We ran r²SCAN+rVV10 shifted to the HSE06 gap on AcAgCl4 [No. 12] and found that its static index of refraction (electronic only) is 1.84, its electronic contribution to the dielectric constant is 3.39, its RI at 589 nm is 1.87, its double refraction at long wavelengths is 0.036, its birefringence (λ = 589 nm) is 0.039 and its Abbe number Vd is 41.
We ran r²SCAN+U shifted to the HSE06 gap on Ni2O(BO3) [No. 62] and found that its static index of refraction (electronic only) is 2.85, its electronic contribution to the dielectric constant is 8.14, its RI at 589 nm is 2.21, its double refraction at long wavelengths is 1.284, its birefringence (λ = 589 nm) is 0.321 and its direct optical absorption onset E_onset at 1 μm⁻¹ is 1.44 eV.
When 24R-SiC [No. 160] is calculated with r²SCAN shifted to the HSE06 gap, the static index of refraction (electronic only) is 2.50, the electronic contribution to the dielectric constant is 6.23, the RI at 589 nm is 2.57, the double refraction at long wavelengths is 0.026, the birefringence (λ = 589 nm) is 0.033 and the Abbe number Vd is 31. Experiment gives SiC (24-layer polytype, R3m) a size of the birefringence of 0.0369 (doped, at 584 nm, interference fringes in a prism). Experiment gives SiC (F-43m) an electronic permittivity of 6.52. Experiment gives SiC (moissanite) a refractive index of 2.65 (single crystal, synthetic gemstone).
When KGaH2 [Pnma] is calculated with r²SCAN shifted to the HSE06 gap, the static index of refraction (electronic only) is 2.19, the electronic contribution to the dielectric constant is 4.80, the RI at 589 nm is 2.67, the double refraction at long wavelengths is 0.671, the birefringence (λ = 589 nm) is 1.604 and the direct optical absorption onset E_onset at 1 μm⁻¹ is 2.36 eV.